First-principles data

Formula	Symmetry	System	experiment	Theory	Remark	Result
Ge2STe	No. 160	(0001) biaxial strain, ε_∥ = +1.5%, ε_⊥ = 0	-	rev-vdW-DF2	-	strain energy 4.098 meV atom⁻¹; average in-plane normal stress (+ tensile, − compressive) 1.785 GPa
Sc2InAlN4	No. 160	-	-	DFT (PBE)	-	hole effective mass (harmonic mean over directions) 0.613 mₑ
Ga2(HPO3)3·4H2O	P21	-	-	r2SCAN meta-GGA	-	net spin moment 0.00 μB per atom
gallium(III) nitride	-	[0001] axis strained uniaxially by -3%	-	Stillinger-Weber (force field)	-	strain energy 9.912 meV atom⁻¹; uniaxial tensile stress (negative in compression) -9.091 GPa
Ho3Al10	No. 71	-	-	DFT (PBE)	-	formation enthalpy -0.35 eV per atom
Zn2Sn2P3As	C2	+2% biaxial strain in the (010) plane, other dimensions held	-	DFT (PBE)	-	strain energy 7.972 meV atom⁻¹; average in-plane normal stress (+ tensile, − compressive) 2.517 GPa
aluminium	-	-	volume 16.41 Å³/atom (diffraction)	PBE+D3	-	cell volume per atom 16.1 A^3/atom
LaLuO3	Pnma	-	-	DFT-LDA	-	lattice parameter along the a axis 5.897 Å; b lattice parameter 8.202 Å; lattice parameter c 5.721 Å; D_calc 8.686 g/cm³; mean nearest-neighbor separation 2.197 Å; shortest interatomic contact 2.155 Å
RbMoSbO6	Ima2	-	-	r2SCAN meta-GGA	-	formation enthalpy -1.97 eV per atom
Ta3V2Si3	No. 193	-	-	DFT (PBE)	-	D_calc 10.27 g/cm³; energy above the lowest-energy combination of other phases -10 meV atom⁻¹; cohesive energy per atom 6.72 eV per atom; electronic density of states at the Fermi level N(E_F) 0.80 per eV per atom
Li2CoO3	No. 70	-	-	harmonic phonons (r2SCAN+U, with PBEsol+U's Born charges)	-	r2SCAN+U frequency of the lowest zone-center optical mode (imaginary reported as negative) 145 cm^-1; r2SCAN+U wavenumber of the highest optical mode at Γ excluding the non-analytical term 696 cm^-1; lowest vibrational frequency among modes that double the unit cell (r2SCAN with Hubbard U, negative for an unstable mode) 83 cm^-1; largest imaginary phonon frequency (r2SCAN+U, reported as negative, 0 if none) 0 cm^-1; highest r2SCAN+U phonon frequency 704 cm^-1; centroid of the r2SCAN+U phonon DOS 423 cm^-1
BaPtSb	No. 194	-	-	r2SCAN meta-GGA	-	D_calc 8.41 g/cm³; energy above the lowest-energy combination of other phases 7 meV atom⁻¹; cohesive energy per atom 4.51 eV per atom; electronic density of states at the Fermi level N(E_F) 0.88 per eV per atom
BiSbTe3	No. 160	-	-	HSE06 hybrid DFT	-	calculated E_gap 0.64 eV
Ti4CN3	No. 166	-	-	DFT (PBE)	-	formation enthalpy -1.55 eV per atom
Na2ZnTiO4	C2	-	-	DD-r2SCANH with spin-orbit coupling	-	calculated E_gap 6.80 eV
potassium metaborate	No. 155	-	KBO2 (R-3c): density 2.3 g/cm³ (298 K)	HSE06 hybrid DFT	-	calculated minimum direct band gap 5.51 eV; D_calc 2.11 g/cm³
CuNbCl6	No. 8	-	-	r2SCAN+D4	-	D_calc 3.13 g/cm³
Eu2CuO4	No. 139	-	-	r2SCAN meta-GGA	-	D_calc 7.95 g/cm³; energy above the lowest-energy combination of other phases -20 meV atom⁻¹; cohesive energy per atom 5.28 eV per atom
Lu2Pd2In	No. 127	-	-	r2SCAN meta-GGA	-	average C_abs/V of a small sphere in water (λ = 700–1350 nm) 5.2 μm² per μm³; average C_abs/V of a small sphere in water (λ = 400–700 nm) 21.5 μm² per μm³
NbP	I41md	+2.25% biaxial strain in the (001) plane	-	DFT (PBE)	-	frequency of the lowest Γ-point optical mode (negative values denote imaginary frequencies) 168.2 cm^-1
ZrW3Al2C2	No. 156	-	-	DFT (PBEsol)	-	density of electronic states g(E) within roughly 0.2 eV on either side of the Fermi level 0.385 states/eV per atom; Hill-averaged shear modulus G_H 121.1 GPa; Young's modulus (Voigt–Reuss–Hill average) 301.9 GPa; single-crystal elastic constant C11 336.1 GPa; single-crystal elastic constant C12 98.18 GPa; single-crystal elastic constant C13 147.9 GPa
FeTiReO7	No. 146	-	-	r2SCAN+U	-	D_calc 3.59 g/cm³
lithium gallium oxide	No. 141	-	-	DFT (PBEsol)	-	formation enthalpy -2.05 eV per atom
CdZnS2	No. 156	-	-	DFT (PBEsol)	-	formation enthalpy -0.69 eV per atom
cristobalite-type boron orthophosphate	No. 82	+1% (100) biaxial strain	-	HSE06@PBE	-	calculated E_gap 9.44 eV
VNbCS	R3m	-	-	DFT (PBE)	-	formation enthalpy -0.75 eV per atom
NiTeO4	No. 113	-	-	r2SCAN+U	-	net spin moment 0.00 μB per atom
ScRuTe	No. 216	-	-	r2SCAN meta-GGA	-	D_calc 7.38 g/cm³; energy above the lowest-energy combination of other phases 249 meV atom⁻¹; cohesive energy per atom 4.90 eV per atom; electronic density of states at the Fermi level N(E_F) 0.99 per eV per atom
ScInGaN3	No. 156	-	-	r2SCAN meta-GGA	doubtful: it includes the strain energy of another functional's geometry	formation enthalpy -0.74 eV per atom
PrReOsB2	No. 43	-	-	r2SCAN meta-GGA	4f moments left out	net spin moment 0.00 μB per atom
potassium germanium tribromide	No. 161	-	-	r2SCAN+rVV10	-	m_p* (large electron polaron) 1.568 mₑ; phonon-renormalized hole mass (Fröhlich polaron) 0.361 mₑ; electron Fröhlich coupling constant α 3.46; large electron polaron binding energy 77.5 meV; hole Fröhlich coupling constant α 1.94; large-polaron binding energy E_p (holes) 42.0 meV
Tl3(BH4)Br2	P3m1	-	-	r2SCAN+rVV10	-	orientation-averaged dn/dp 51.90 10⁻³ per GPa; highest photoelastic stress coefficient 185.5 per TPa; highest AO figure of merit for longitudinal acoustic waves 213.04 10⁻¹⁵ s³/kg; highest value of the Brillouin figure n⁷p²/(ρv) 1975.8 10⁻⁹ m² s/kg